{"formula": "K2Mg3Br8", "sg": "C2/m", "xc": "r2SCAN+rVV10", "E above hull [meV/atom]": 32, "cohesive energy per atom [eV/atom]": 3.25, "density [g cm⁻³]": 3.28}
{"formula": "C11H16BrClNOPt", "sg": "No. 2", "xc": "r2SCAN+rVV10", "enthalpy of formation [eV/atom]": -0.16}
{"formula": "Sc5Pd6Ag", "sg": "No. 71", "xc": "r²SCAN", "N(E_F) [per eV per atom]": 0.61}
{"formula": "Au5Zn", "sg": "No. 12", "xc": "r²SCAN", "real dielectric function ε_1(633 nm)": -14, "imaginary dielectric function ε_2(633 nm)": 3.5}
{"formula": "TiNb2Mo", "sg": "No. 225", "xc": "HISS", "calculated band gap E_g [eV]": 0.00}
{"formula": "AgZnIn2", "sg": "No. 166", "xc": "r²SCAN", "bandwidth of hyperbolic dispersion [eV]": 0.00, "interband ε_2 averaged over 800–2500 nm": 56}
{"formula": "B3 zinc(II) oxide", "case": "+2.4% uniaxial strain along [001]", "xc": "r²SCAN", "lowest q = 0 optical phonon frequency ν_opt (minus sign if imaginary) [cm-1]": 381.3}
{"formula": "C6H16O4P2", "sg": "P-1", "case": "at 8 GPa", "experiment": "C6H16O4P2 (P-1): a = 5.109, b = 6.242, c = 8.88 Å (single crystal, 294.2 K, single-crystal X-ray diffraction, on the paper's own axes)", "xc": "HSE06+D3", "a [Å]": 4.397, "b lattice parameter [Å]": 6.034, "c-axis lattice parameter [Å]": 7.762, "density [g cm⁻³]": 1.870, "avg. NN distance r_NN [Å]": 1.113, "shortest C nearest-neighbour distance [Å]": 1.087}
{"formula": "BaCuO2", "sg": "C2", "xc": "HSE06+D3", "volume [Å³ per atom]": 17.5}
{"formula": "Nb(110) on MgO(110) (rock salt structure)", "xc": "r2SCAN+rVV10", "remark": "this method failed a lab check: a work of adhesion's change between two substrates", "interface separation energy [J/m2]": 2.17, "work of adhesion W_ad (at most 2γ_metal) [J/m2]": 2.17, "contact angle [°]": 97.2}
{"formula": "Ba3CoO4", "sg": "No. 15", "xc": "r2SCAN+U", "Weiss temperature θ_W [K]": 6.0}
{"formula": "K2Ge(IO3)6", "sg": "No. 148", "case": "interstitial O (O_{i}), in equilibrium with the phases into which the crystal would decompose", "xc": "r2SCAN with HSE06 band edges", "defect formation energy ΔH_D,q (q = 0, E_F = E_V) [eV]": 1.98, "defect formation energy ΔH_D,q (q = -1, E_F = E_V) [eV]": 4.20, "defect formation energy ΔH_D,q (q = -2, E_F = E_V) [eV]": 6.58}
{"formula": "Ho2Rh3Sn5", "sg": "No. 36", "xc": "r²SCAN", "Ho 5d PDOS per atom integrated over occupied states": 2.2, "DOS-weighted average of E − E_F over occupied Ho 5d states [eV]": -2.56, "Rh 4d PDOS per atom integrated over occupied states": 8.5, "DOS-weighted average of E − E_F over occupied Rh 4d states [eV]": -2.51, "Sn 5s PDOS per atom integrated over occupied states": 1.3, "DOS-weighted average of E − E_F over occupied Sn 5s states [eV]": -7.74}
{"formula": "LaPtIrP2", "sg": "No. 119", "xc": "GGA-PBEsol", "C33 [GPa]": 133.5, "C44 [GPa]": 7.11, "directionally averaged bare plasma frequency [eV]": 3.718, "in-plane Drude plasma frequency [eV]": 3.871, "c-axis Drude plasma frequency [eV]": 3.393, "ρ_0λ averaged over transport directions [10⁻¹⁶ Ω m²]": 14.92}
{"formula": "La3Zn2Al", "sg": "P-3m1", "xc": "r²SCAN", "400–700 nm absorption cross section per volume of a sphere in water in the small-particle limit [μm²/μm³]": 17, "700–1350 nm absorption cross section per volume of a sphere in water in the small-particle limit [μm²/μm³]": 4.3}
{"formula": "Sc3Ni2Si4", "sg": "No. 12", "xc": "r²SCAN", "CIELAB lightness L*": 75, "a* coordinate in CIELAB color space": -1, "b*": 4, "CIELAB chroma C*": 4}
{"formula": "La2RuRhGe2", "sg": "No. 115", "xc": "HSE", "remark": "doubtful: it includes the strain energy of another functional's geometry", "enthalpy of formation [eV/atom]": -0.96}
{"formula": "K2TaVO6", "sg": "No. 99", "xc": "r²SCAN", "m*_DOS (electrons) [m_e]": 1.4, "conduction band effective density of states N_c at 300 K [per cm³]": 4.2e+19, "E_CB2 − E_CB1 [eV]": 1.23, "m_h* [m_e]": 1.6, "DOS effective mass m*_DOS (holes) [m_e]": 3.8, "effective density of states for holes at T = 300 K [per cm³]": 1.9e+20}
{"formula": "Bi4MnSe7", "sg": "No. 12", "xc": "r2SCAN+rVV10", "calculated minimum direct energy gap [eV]": 1.13, "calculated band gap with SOC [eV]": 0.24}
{"formula": "Li3Sc2PaS6", "sg": "No. 12", "xc": "r²SCAN", "shortest Li–S bond length [Å]": 2.59, "shortest Sc–S bond length [Å]": 2.62, "shortest Pa–S bond length [Å]": 2.72}
{"formula": "CaCu", "sg": "Pnma", "xc": "r²SCAN", "worst-axis ρ_0λ [×10⁻¹⁶ Ω m²]": 23.9}
{"formula": "FrGaHP3O10", "sg": "No. 5", "xc": "r²SCAN", "volume [Å³ per atom]": 14.5}
{"formula": "melilite-type barium magnesium disilicate", "case": "K replacing Ba (K_{Ba}), in the growth that favours it most", "xc": "r2SCAN with HSE06 band edges", "remark": "further charges may be stable", "defect formation energy ΔH_D,q (q = 0, E_F = E_V) [eV]": 1.37, "defect formation energy ΔH_D,q (q = -1, E_F = E_V) [eV]": 2.93}
{"formula": "Sc2PdZn5", "sg": "No. 11", "xc": "r²SCAN", "electronic density of states near the Fermi level (within about 0.4 eV) [states/eV per atom]": 0.420}